Crystal & Symmetry & System & experiment & Functional & Remark & Result \\
\hline
NpTa3B4O16 & C222 & - & - & r2SCAN meta-GGA & the magnetic order is undecided & net moment 0.08 μB per atom \\
NbPt2SSe5 & P3m1 & - & - & r²SCAN-L & doubtful: it includes the strain energy of another functional's geometry & energy of formation -0.56 eV per atom \\
Cu2CdGeSe3S & Cm & - & - & r2SCAN meta-GGA & - & rms displacement along one axis (Se, 0 K) 4.3 pm; rms displacement along one axis (Se, 300 K) 10.6 pm; rms displacement along one axis (Cd, 0 K) 4.7 pm; rms displacement along one axis (Cd, 300 K) 13.0 pm \\
Li2Ba2SbAs & P-6m2 & Ba on Li's site, site 1a at 0 0 0, in the growth that favours it most & - & r²SCAN+rVV10 with HSE06 band edges & - & formation energy with Fermi level at valence band top (charge +1) 0.16 eV \\
orthorhombic platinum dioxide (100) on hexagonal molybdenum ditelluride (0001), fit 2 & - & - & - & r²SCAN+rVV10 with HSE06 band edges & - & valence offset (film less substrate) -0.806 eV; conduction offset (film less substrate) 0.0984 eV \\
Ti4MoWC4 & Pm & - & - & HSE06 hybrid DFT & - & density of states within about 0.2 eV of the Fermi level 0.194 states/eV per atom \\
ordered NiIn0.5Al0.5 & P4/mmm & - & - & r2SCAN meta-GGA & - & bulk modulus 152 GPa \\
Cu2MgSiTe3S & Cm & for T = 600 K & - & r²SCAN+rVV10 & - & lattice thermal conductivity 2.1 W/(m K); isotopically pure lattice thermal conductivity 2.2 W/(m K); lattice thermal conductivity in 100 nm grains 1.3 W/(m K); lattice thermal diffusivity 1.3 mm²/s; isochoric heat capacity 1.63 MJ/(m³ K); heat capacity weighted anharmonic linewidth percent of frequency 5.8 \\
SrRhGa2 & Cmcm & - & - & r2SCAN meta-GGA & - & computed band gap 0.00 eV \\
RbPbP & P3m1 & - & - & r²SCAN+rVV10 & - & electron density of states mass 0.19 m_e; effective density of conduction states at 300 K 2.1e+18 per cm³; distance to the next conduction band 2.27 eV; hole mass 0.56 m_e; hole density of states mass 1.7 m_e; effective density of valence states at 300 K 5.7e+19 per cm³ \\
Li2NH & Pnma & - & - & r²SCAN shifted to the HSE06 gap & - & onset of direct absorption at 1 per μm 3.79 eV; computed onset above band gap 0.04 eV; onset of direct absorption at 10 per μm 5.35 eV; direct absorption at 589 nm 0.00 per μm; efficiency of an ideal solar cell 0.5 μm thick by direct absorption 0.3 % \\
PbN2I2 & C2/m & - & - & r²SCAN+rVV10 shifted to the HSE06 gap & - & onset of direct absorption at 1 per μm 3.59 eV; computed onset above band gap 0.29 eV; onset of direct absorption at 10 per μm 3.94 eV; direct absorption at 589 nm 0.00 per μm; efficiency of an ideal solar cell 0.5 μm thick by direct absorption 0.8 % \\
Ca3Ga2As4 & Pnnm & negative charge carriers (e⁻) & - & r²SCAN with spin–orbit coupling & The undoped crystal's own electrons and holes change the coefficient by 10 μV/K or more up to 10¹⁹ per cm³ at 900 K, and the second set's often at heavier doping and lower temperature too. Those values hang on the gap, and on giving electrons and holes the same relaxation time. r2SCAN usually makes a gap too narrow. HSE06 gives these bands a gap of 0.77 eV & highest power factor over relaxation time (300 K) 12 ×10¹⁰ W/(m K² s); highest power factor over relaxation time (600 K) 26 ×10¹⁰ W/(m K² s); highest power factor over relaxation time (900 K) 38 ×10¹⁰ W/(m K² s) \\
TiIr3Zn2 & Cmmm & - & - & r2SCAN meta-GGA & - & energy of formation -0.62 eV per atom \\
OsTe2 & Pnnm & N on Te's site, in the growth that favours it most & - & r²SCAN with HSE06 band edges & further charges may be stable & formation energy with Fermi level at valence band top (charge +1) 4.28 eV; formation energy with Fermi level at valence band top (charge 0) 5.29 eV; formation energy with Fermi level at valence band top (charge -1) 6.44 eV \\
NiHfTe2 & Cmce & - & - & r²SCAN+rVV10 & - & interband ε2 (3 eV) 8.4; interband ε2 (5 eV) 7.6 \\
V2Ru3In & P4/mmm & - & - & DFT (PBEsol) & - & energy of formation -0.23 eV per atom \\
SrAg2GeS2Se2 & P1 & (010)-plane biaxial strain: -3%, cell clamped out of plane & - & evGW@r²SCAN & - & computed band gap 1.22 eV \\
Ta4MoFe & P4/mmm & (103) surface, top layer Ta4MoFe, then Ta4MoFe & - & r2SCAN meta-GGA & - & moment within spheres of topmost atoms (Fe) 2.07 μB \\
AlZr3Ti2 & P4/mmm & - & - & DFT (PBEsol) & - & density of states within about 0.2 eV of the Fermi level 1.300 states/eV per atom; shear modulus (Hill average) 39.27 GPa; Young's modulus (Hill average) 104.7 GPa; elastic constant C11 164.7 GPa; elastic constant C12 56.82 GPa; elastic constant C13 91.73 GPa \\
Ba5Sb4 & Cmce & - & Ba5Sb4 (Gd5Si4 type, Pnma): density = 5.37 g/cm³ (X-ray density, X-ray diffraction) & r²SCAN+rVV10 & - & shear modulus 15.7 GPa; Young's modulus 40.3 GPa; Poisson ratio 0.29; density 5.32 g/cm³; hydrostatic bulk modulus 31.2 GPa; universal anisotropy index 0.89 \\
LaPd4In6 & I-42m & - & - & r2SCAN meta-GGA & - & field gradient Vzz (La) 11.6 ×10²¹ V/m²; field gradient's asymmetry (La) 0.00; quadrupole coupling size (La) 57.6 MHz; highest NQR line (La) 12.3 MHz; field gradient Vzz (Pd) -4.09 ×10²¹ V/m²; field gradient's asymmetry (Pd) 0.63 \\
SrRh6Sn3As & P-6m2 & neutral strontium self-interstitial, 33-site supercell & - & HSE06 hybrid DFT & - & density of states within about 0.4 eV of the Fermi level 0.281 states/eV per atom \\
C6H11O5N & P1 & - & - & r²SCAN+rVV10 & - & energy above hull 180 meV/atom; cohesive energy 4.51 eV/atom; density 1.63 g/cm³ \\
Hg2SnSiP4 & I-4 & (101) surface, top layer a half layer of P, then Hg, P and Sn, from the bulk band edges & - & r2SCAN meta-GGA & - & surface ionization energy 4.87 eV \\
MnPt15In4 & P4/mmm & - & - & r2SCAN meta-GGA & - & mean Bader charge (Mn) 1.13 e; mean Bader charge (Pt) -0.38 e; mean Bader charge (In) 1.15 e \\
cubic ruthenium aluminide (100) grown on orthorhombic Cu3Sn(001) & - & - & - & r²SCAN+rVV10 & - & work of separation 3.71 J/m²; shortest distance across 2.43 Å; contact potential -0.04 eV \\
V3S4 & P63/m & (10-10) surface, top layer S, then S and VS & - & r2SCAN meta-GGA & - & work function 5.43 eV \\
Ag2GeS3 & Cmc21 & - & optical gap = 2.04 eV (extrapolated as for an indirect gap, at an unstated temperature, by diffuse reflectance, on a polycrystalline sample) & PBE+D3 & - & computed band gap 0.47 eV \\
P63/mmc MoTe2(0001) on Pn-3m Cu2O(111) & - & - & - & r²SCAN+rVV10 & - & work of separation 0.66 J/m²; shortest distance across 2.62 Å; interface dipole -0.66 eV \\
Ti4WIr3 & I4/mmm & - & - & r2SCAN meta-GGA & - & superconducting gap 0.093 meV; London penetration depth 60 nm; coherence length 640 nm; Sommerfeld coefficient with phonon enhancement 14 mJ/(K² mol of formula units); states of both spins at Fermi level 0.52 per eV per atom; plasma energy 3.9 eV \\
Cu2Al2Se3S & C2 & (110) surface, top layer Se, then Al and Se, from the bulk band edges & - & HSE06 hybrid DFT & - & surface ionization energy 6.22 eV \\